First-principles data

Compound & Symmetry & Functional & Volume by AFQMC [Å³ per atom] & Correction by AFQMC to the volume [%] & Bulk modulus by AFQMC [GPa] & experiment \\
\hline
θ-aluminium oxide & C2/m & AFQMC on the volume (with the RPA's size correction) & 9.45 & 0.9 & 199 & volume 9.37 Å³/atom (diffraction); Al2O3 (corundum, R-3c): bulk modulus 251 GPa \\